| Formula | Space group | Case | experiment | Theory | Remark | Result |
|---|---|---|---|---|---|---|
| hexagonal La2Si3O9 | P63/m | (10-10) face, terminated by 2 O over 2 O and 2 La | - | r²SCAN | - | surface energy σ 0.9 J/m^2 |
| GaAl3O6 | P-1 | - | - | r2SCAN+rVV10 | - | ΔHf -3.0 eV atom⁻¹ |
| monoclinic K2Mn3Fe2O10 | C2/m | temperature: 300 | - | r2SCAN+U | without scattering by spins | r2SCAN+U Boltzmann-transport lattice thermal conductivity κl along the highest-κ direction at 300 K 10.73 W/m-K; κl,avg (300 K, isotopically pure, BTE, r²SCAN+U) 7.29 W/m-K; lattice thermal conductivity along the a axis at 300 K from the Boltzmann transport equation with r2SCAN+U 10.73 W/m-K; lattice thermal conductivity along the b axis at 300 K (BTE, r2SCAN+U) 8.89 W/m-K; c-axis lattice thermal conductivity at 300 K from the Boltzmann transport equation with r2SCAN+U 2.75 W/m-K |
| monoclinic Ba2Mn5Ge4 | C2/m | - | - | r²SCAN | - | average atomic basin volume of barium from Bader analysis 29.0 Å3; average atomic basin volume of manganese from Bader analysis 15.2 Å3; average atomic basin volume of germanium from Bader analysis 28.7 Å3 |
| orthorhombic CrFeB | Ima2 | - | - | r²SCAN | - | largest sphere-integrated spin magnetic moment 1.70 Bohr magnetons; avg. spin splitting (VBM − 1 eV to VBM) 0.100 eV; average spin splitting in the lowest 1 eV of unoccupied states 0.12 eV; ΔE (lowest non-altermagnetic order minus lowest altermagnetic order) 8.2 meV per magnetic atom |
| orthorhombic Sr3Ag4Sb4 | Immm | - | - | r2SCAN+rVV10 | - | C11 100 GPa; C12 45.5 GPa; C13 25.1 GPa; C22 91.4 GPa; C23 34.7 GPa; C33 112 GPa |
| Re3S3Se2Te | P3m1 | - | - | rVV10 | - | ΔHf -0.1 eV atom⁻¹ |
| rhombohedral MgHfN2 | R-3m | at p = 2.5 GPa | - | r²SCAN | - | relative volume change -1.204 % |
| rhombohedral indium(II) telluride (InTe) | R3m | - | - | r2SCAN+SOC | The undoped crystal's own electrons and holes change the coefficient by 10 μV/K or more up to 10¹⁸ per cm³ at 900 K, and the second set's often at heavier doping and lower temperature too. Those values hang on the gap, and on giving electrons and holes the same relaxation time. r2SCAN usually makes a gap too narrow. HSE06 gives these bands a gap of 0.90 eV | undoped electrical conductivity over relaxation time along the a axis at 600 K 0.0064 ×10¹⁸ per Ω m s; undoped electrical conductivity over relaxation time along the a axis at 900 K 0.098 ×10¹⁸ per Ω m s; conductivity-to-relaxation-time ratio (undoped, c direction, 600 K) 0.017 ×10¹⁸ per Ω m s; conductivity-to-relaxation-time ratio (undoped, c direction, 900 K) 0.23 ×10¹⁸ per Ω m s |
| hexagonal close-packed aluminium | - | - | Al (Fm-3m): volume = 16.60 Å³/atom (diffraction) | PET-OMAD-S (machine-learned potential) | - | V/N 16 Å³ per atom |
| monoclinic Mo2NiP3 | C2/m | - | - | r²SCAN | - | 4d orbital population per Mo atom (occupied states) 5.4; occupied Mo 4d band center relative to the Fermi level -3.20 eV; 3d orbital population per Ni atom (occupied states) 8.8; occupied Ni 3d band center relative to the Fermi level -2.54 eV; 3p orbital population per P atom (occupied states) 3.5; occupied P 3p band center relative to the Fermi level -4.54 eV |
| LiBa2TcH6 | P-3m1 | - | - | r²SCAN | - | energy above hull (E_hull) 0.0 meV per atom; E_coh per atom 3.15 eV atom⁻¹; mass density 4.80 g/cm^3 |
| orthorhombic Bi(SeO3)Cl | P212121 | - | - | r²SCAN | - | C44 27.1 GPa; C55 24.5 GPa; C66 21.0 GPa |
| WTi metallic glass (atomic ratio W:Ti = 78:22) | - | - | - | r²SCAN | a learned potential made the glass; some cells are partly ordered | ρ 15.5 g/cm^3 |
| orthorhombic Zr4In | Imma | - | - | r²SCAN | - | PDOS(EF) of zirconium 4d orbitals per eV per atom of Zr 1.29; PDOS(EF) of indium 5s orbitals per eV per atom of In 0.034; PDOS(EF) of indium 5p orbitals per eV per atom of In 0.30 |
| orthorhombic Ta5Si | Cmmm | - | - | r²SCAN | - | density of electronic states at εF 0.55 per eV per atom |